InPt2Ho (P6_3/mmc)
functional: r2SCAN
rms displacement at 298 K (Ho, c): 0.075 Å
rms displacement at 298 K (Ho, perpendicular to c): 0.082 Å
rms displacement at 298 K (Pt, c): 0.084 Å
rms displacement at 298 K (Pt, perpendicular to c): 0.083 Å
rms displacement at 298 K (In, c): 0.105 Å
rms displacement at 298 K (In, perpendicular to c): 0.077 Å

KMn(PO4)2 (P-1)
functional: r2SCAN+U
magnetic moment: 0.17 μB/atom

Fe2BP3O12 (P6_3/m)
functional: vdW-DF-cx
remark: in its own antiferromagnetic order
magnetic moment: 0.00 μB/atom

TlAgS (P4/nmm)
functional: HSE06
computed band gap: 1.31 eV

BiRu2O5 (Pnma)
functional: r2SCAN+rVV10
formation energy: -1.18 eV/atom

MnZnCa2O5 (Cmc2_1)
functional: r2SCAN+U
gap slope with pressure: -3.6 meV/GPa
computed gap slope with log volume: 0.36 eV
computed least direct gap slope with log volume: 0.43 eV
log moment slope with log volume: 0.41
hydrostatic bulk modulus: 99.1 GPa

CoLiC4O4 (P-43m)
functional: r2SCAN shifted to the HSE06 gap
onset of direct absorption at 10 per μm: 5.39 eV
direct absorption at 589 nm: 0.00 per μm
efficiency of an ideal solar cell 0.5 μm thick by direct absorption: 0.0 %

Pt6YSb (P4/mmm)
functional: r2SCAN
permittivity at 633 nm (ε1): 12
permittivity at 633 nm (ε2): 28

BiCoPtO6 (P-31c)
functional: r2SCAN+U
states at Fermi level with spin-orbit coupling: 0.22 per eV per atom

film of rhombohedral B6P(10-11) on cubic AlSb(110)
functional: r2SCAN+rVV10
work of separation: 2.06 J/m²
shortest distance across: 2.13 Å
interface dipole: 0.970 eV

MgCaTe2 (R-3m)
functional: r2SCAN + spin-orbit coupling
undoped conductivity over relaxation time (a, 900 K): 4.3e-05 ×10¹⁸ per Ω m s
undoped conductivity over relaxation time (c, 900 K): 6.4e-05 ×10¹⁸ per Ω m s

AlPd5Sb (P4/mmm)
functional: r2SCAN
mean Bader charge (Pd): -0.52 e
mean Bader charge (Al): 1.98 e
mean Bader charge (Sb): 0.62 e

NaRbTeCl6 (P312), -3.6% [1-100] uniaxial strain
functional: r2SCAN
lowest optical phonon at the zone centre (negative if imaginary): 22.32 cm⁻¹
mean electronic relative permittivity: 2.776
long-wavelength refractive index (mean over directions): 1.666

Fe2LaSrO6 (R32)
functional: r2SCAN+U
volume: 11.8 Å³/atom

plutonium trichloride(10-10) surface (P6_3/m), Cl-terminated, with Cl and Pu beneath, from the bulk band edges
functional: r2SCAN
surface ionization energy: 6.25 eV

AuLi4I2Cl (P2/m)
functional: MACE-MPA-0+D3(BJ) (machine-learned potential)
volume: 21.5 Å³/atom

KIn5Te8 (C2/m)
functional: r2SCAN+rVV10
electrons per atom (filled shells, K 3p): 6.0
band centre from the valence band top (filled shells, K 3p): -14.48 eV
electrons per atom (filled shells, In 5s): 1.1
band centre from the valence band top (filled shells, In 5s): -5.69 eV
electrons per atom (filled shells, In 5p): 1.7
electrons per atom (filled shells, Te 5s): 1.7

Gd5Si3C (P6_3/mcm)
functional: r2SCAN
volume: 22.9 Å³/atom

ZrP2S6 (P4_2/m), CB electrons
functional: HSE06 + spin-orbit coupling
Seebeck coefficient at 600 K (doping 1e+18 per cm³): -569 μV/K
Seebeck coefficient at 600 K (doping 1e+19 per cm³): -372 μV/K
Seebeck coefficient at 600 K (doping 1e+20 per cm³): -189 μV/K
Seebeck coefficient at 600 K (doping 1e+21 per cm³): -75 μV/K

GaCo2Y5 (I4/mcm)
functional: r2SCAN
largest spin moment within a sphere: 1.34 μB
best other order less best altermagnet: -54 meV per magnetic atom

La3Sb2O (Pnma)
functional: r2SCAN+rVV10
mean Bader basin volume (La): 24.1 Å³
mean Bader basin volume (Sb): 45.3 Å³
mean Bader basin volume (O): 14.4 Å³

Ta2HfTe6 (C2/m)
functional: rev-vdW-DF2
formation energy: -0.47 eV/atom

In3SbTe2 (Immm)
functional: PBEsol + spin-orbit coupling
root mean square Fermi speed: 1.12 ×10⁶ m/s
coupling weighted logarithmic mean phonon energy: 9.6 meV
coupling weighted root mean square phonon energy: 11 meV
lambda times mean square phonon energy: 48 meV²
phonon energy below which half of lambda lies: 11 meV
highest phonon energy: 17 meV

URhGe (Pnma)
functional: r2SCAN
computed band gap with spin-orbit coupling: 0.00 eV
experiment: band gap 0 eV (a metal, no gap)